* CoSeS (P2_13, no. 198): HSE calculated band gap 0.00 eV
* chalcopyrite ZnGeP2 (I-42d, no. 122): r²SCAN calculated band gap 1.43 eV [experiment: band gap = 2.1 eV (chalcopyrite)]
* Pb4Ga4GeS12 (P-42_1c, no. 114): RPBE calculated band gap 2.57 eV [experiment: band gap = 2.35 eV (tetragonal, approximate)]
* NiPS3 (C2/m, no. 12), cell and ions relaxed in r2SCAN+rVV10: HSE calculated band gap 2.94 eV [experiment: band gap = 1.8 eV (monoclinic layered, single crystal, spectroscopic ellipsometry)]
* RbKCo2Br8 (P1, no. 1): HSE calculated band gap 2.13 eV
* Ga7AlTe2Se6 (P3m1, no. 156), +2% [1-100] uniaxial strain: MN12-SX calculated band gap 1.36 eV
* Li4BaBi2 (R-3m): LDA calculated band gap 0.37 eV
* LiICl6 (C2/m, no. 12): r2SCAN+rVV10 calculated band gap 2.27 eV
* Sc2YAlN4 (Cm, no. 8): WC calculated band gap 0.32 eV
* Lu3BC3 (Cmcm, no. 63): r²SCAN calculated band gap 0.00 eV
* Ti2Mo (I4/mmm): GGA-PBEsol calculated band gap 0.00 eV
* BeHf4Zr2Cl12 (P-1): HSE calculated band gap 1.55 eV
* Cu(O2)F3 (P2/m): HSE calculated band gap 0.87 eV
* Sc9Al3N2 (P-3m1, no. 164), under 12 GPa: r²SCAN calculated band gap 0.00 eV
* HfZr4Se5Te5 (P3m1, no. 156): HSE calculated band gap 0.00 eV
* ZnAl2O4 spinel (Fd-3m, no. 227): r²SCAN calculated band gap 4.77 eV
* D019 Co3Pt (P63/mmc): r²SCAN calculated band gap 0.00 eV
* AgCuIn2Se4 (I-42m): revTPSS calculated band gap 0.00 eV [experiment: AgCuIn2Se4 (alloy, I-42d): band gap = 1.09 eV (film, 300 K, optical transmission)]
* Cs3La2PaSe6 (C2/m, no. 12): HSE calculated band gap 0.00 eV
* La3V2O8(AsO4) (C2/c, no. 15): r²SCAN calculated band gap 3.61 eV
* orthorhombic YFeO3 (Pnma): GW (G0W0 from r2SCAN) calculated band gap 2.93 eV [experiment: band gap = 2.6 eV (n-type)]
* YCoC2 (Amm2, no. 38): HSE calculated band gap 0.00 eV
* CaGa2As2 (P2/m, no. 10): r²SCAN calculated band gap 0.80 eV
* HfTa3 (Fm-3m): LDA calculated band gap 0.00 eV
* TlMnInCl4 (P2_1/m, no. 11): r2SCAN+U+rVV10 calculated band gap 3.18 eV
* BaRh2S6 (P-31m, no. 162): r²SCAN calculated band gap 0.00 eV
* Mg2Hg2Se3Te (R3m), -2% biaxial strain in the (11-20) plane: r²SCAN calculated band gap 0.32 eV
* SrO (P6_3/mmc, no. 194), fixed BaO cell: DD-PBE0 calculated band gap 4.34 eV [experiment: unstrained SrO (Fm-3m): band gap = 6.0 eV]
* CoRh3Ir12 (P4/mmm, no. 123): HSE calculated band gap 0.00 eV
* Na3Tl2I5 (R-3m): HSE calculated band gap 3.47 eV
* CoSnF6 (R-3, no. 148): HSE calculated band gap 4.15 eV
* MnCoNiTl (F-43m), on the lattice of MnCoNiSn: r²SCAN calculated band gap 0.00 eV